* Ar2Hg (P-3m1): r2SCAN+D4 mean atomic volume 35.3 Å3/atom
* CsMnO2 (I-42d): r2SCAN mean atomic volume 18.8 Å3/atom
* Cu4Be3Al (Im-3m): r2SCAN mean atomic volume 10.5 Å3/atom
* Sc2O3 (R-3c): r2SCAN+D4 mean atomic volume 11.6 Å3/atom; vs lab value: Sc2O3 (Ia-3): volume = 11.96 Å³/atom (diffraction)
* magnesium oxide, under 3 GPa: PBE+D2 mean atomic volume 9.1 Å3/atom; vs lab value: MgO (Fm-3m) at ambient pressure: volume = 9.35 Å³/atom (300 K, diffraction)
* thortveitite-type Mn2P2O7 (C2/m): r2SCAN+rVV10 mean atomic volume 11.3 Å3/atom; vs lab value: volume = 11.45 Å³/atom (diffraction)
* palladium chloride (C2/m): vdW-DF2 (remark: doubtful: it relaxed to a cell whose proportions differ from the given one's by over 8%) mean atomic volume 26.1 Å3/atom; vs lab value: PdCl2 (Pnnm): volume = 23.33 Å³/atom (diffraction)
* B2NAs (P-4m2), (001) in-plane biaxial strain of -2%: r2SCAN mean atomic volume 9.3 Å3/atom
* NaC8 (P2/m): r2SCAN+rVV10 mean atomic volume 10.8 Å3/atom
* orthorhombic tridymite (silica) (C222_1): Tersoff (force field) mean atomic volume 15.7 Å3/atom; vs lab value: volume = 15.08 Å³/atom (diffraction)
* GaAlSb2 (P-4m2), (001) in-plane biaxial strain of +2.4%: PBEsol mean atomic volume 29.5 Å3/atom
* InGa3Se3S (P3m1), under 3 GPa: PBEsol+D3(BJ) mean atomic volume 22.0 Å3/atom
* Na4P2S7 (Cm): r2SCAN+rVV10 mean atomic volume 22.0 Å3/atom
* CeCrOsO6 (Pna2_1): r2SCAN+U mean atomic volume 11.6 Å3/atom
* tellurium trioxide (R-3): r2SCAN+rVV10 mean atomic volume 13.7 Å3/atom; vs lab value: TeO3 (R-3c): volume = 11.35 Å³/atom (diffraction)
* TlI7 (P2/m): r2SCAN+rVV10 mean atomic volume 45.2 Å3/atom
* bcc tantalum: r2SCAN mean atomic volume 18.0 Å3/atom; vs lab value: volume = 18.06 Å³/atom (diffraction)
* Sn2TeO7 (I-42d): r2SCAN+rVV10 mean atomic volume 11.6 Å3/atom
* gray tin (tin), under uniaxial strain of -2.4% in the [110] direction: PBEsol mean atomic volume 34.4 Å3/atom; vs lab value: unstrained Sn (Fd-3m): volume = 34.19 Å³/atom (diffraction)
* indium nitride, under 3 GPa: LDA mean atomic volume 14.7 Å3/atom; vs lab value: InN (P63mc) at ambient pressure: volume = 15.39 Å³/atom (diffraction)
* Ti2InC (P6_3/mmc): r2SCAN mean atomic volume 15.0 Å3/atom
* ReRh2Pt (P4mm): PBEsol mean atomic volume 14.1 Å3/atom
* Hf3InN (Cmcm): r2SCAN mean atomic volume 17.7 Å3/atom
* HfSn3S8 (P-3m1): rVV10 mean atomic volume 23.5 Å3/atom
* α-titanium nitride bromide: PET-MAD-S 1.6+D3(BJ) (machine-learned potential) mean atomic volume 18.2 Å3/atom; vs lab value: volume = 18.26 Å³/atom (diffraction)
* MnCuAl2 (P4/mmm): r2SCAN mean atomic volume 13.3 Å3/atom
* tungsten sulfoselenide (P-3m1): r2SCAN+rVV10 mean atomic volume 19.4 Å3/atom
* CaMg3S4 (Pm-3m): PET-MAD-S 1.6 (machine-learned potential) mean atomic volume 19.1 Å3/atom
* 2H-CuGaO2 (P63/mmc): LDA+U mean atomic volume 10.8 Å3/atom; vs lab value: CuGaO2 (R-3m): volume = 11.32 Å³/atom (diffraction)
* magnesium cyanamide (R-3m): r2SCAN mean atomic volume 10.8 Å3/atom
* SnPb3Se4 (Pm-3m): r2SCAN mean atomic volume 29.0 Å3/atom
* Hg4CdS5 (P3_221): r2SCAN mean atomic volume 24.5 Å3/atom